Simulation summary

Task: estimate the r2SCAN meta-GGA result for TiVMoRh (F-43m, no. 216).
Answer: B0 224 GPa

Task: estimate the r2SCAN meta-GGA result for La4Ni3Ge (Pmm2, no. 25).
Answer: B0 59 GPa

Task: estimate the DFT (PBEsol) result for CsLaO2 (R-3m, no. 166).
Answer: B0 72 GPa

Task: estimate the LAK result for RTP (rubidium titanyl phosphate).
Answer: B0 91 GPa

Q: What does DFT (PBEsol) give for Ti8Mo3Ge4C9 (R-3m, no. 166)?
A: The B0 is 214 GPa.

Task: estimate the DFT (PBEsol) result for YPt2Ge2 (P4/nmm, no. 129).
Answer: B0 144 GPa

Q: What does r2SCAN meta-GGA give for AlSi2P (I-42d, no. 122)?
A: The B0 is 84 GPa.

Q: What does HSEsol give for TaTi2AlB (P4/mmm)?
A: The B0 is 170 GPa.

Q: What does DFT (PBEsol) give for BaAg4Cd (Cmmm, no. 65)?
A: The B0 is 66 GPa.

Q: What does r2SCAN meta-GGA give for Mn2CoPo3 (P63/mmc, no. 194)?
A: The B0 is 58 GPa.

Q: What does r2SCAN meta-GGA give for Tm4Os7Ge6 (Im-3m, no. 229)?
A: The B0 is 186 GPa.

Task: estimate the r2SCAN meta-GGA result for CaIr6Si4 (P-6m2, no. 187).
Answer: B0 247 GPa

Q: What does r2SCAN meta-GGA give for Ni5Si3 (P63/mcm, no. 193)?
A: The B0 is 188 GPa.

Task: estimate the PET-OMAD-S (machine-learned potential) result for In4AlPAs4 (Imm2, no. 44).
Answer: B0 58 GPa

Task: estimate the PET-OMat-S (machine-learned potential) result for NpAlGa (P3m1, no. 156).
Answer: B0 82 GPa

Task: estimate the r2SCAN meta-GGA result for TmPdGe (Imm2, no. 44).
Answer: B0 115 GPa

Q: What does r²SCAN+U give for Lu3Cu2FeO7 (P3m1, no. 156)?
A: The B0 is 152 GPa.

Task: estimate the BEEF-vdW result for ScRh2Ag (P4/mmm, no. 123).
Answer: B0 138 GPa

Q: What does r2SCAN meta-GGA give for La2RuGa2 (C2/m, no. 12)?
A: The B0 is 67 GPa.

Experimentally, NbSi2 (P6422) has a bulk modulus of 191.5 GPa (single crystal, resonant ultrasound spectroscopy).
Task: estimate the DFT (PBEsol) result for C40 niobium disilicide (P6422, no. 181).
Answer: B0 188 GPa

Task: estimate the r2SCAN meta-GGA result for MnCoIrAl (F-43m, no. 216).
Answer: B0 186 GPa

Task: estimate the r²SCAN+rVV10 result for Li7N2H (R-3m).
Answer: B0 41 GPa

Q: What does r2SCAN meta-GGA give for Cs2MgCl4 (Fd-3m, no. 227)?
A: The B0 is 18 GPa.

Q: What does rVV10 give for W2SeS2Te (P1, no. 1) (remark: doubtful: it relaxed to a cell whose proportions differ from the given one's by over 8%)?
A: The B0 is 51 GPa.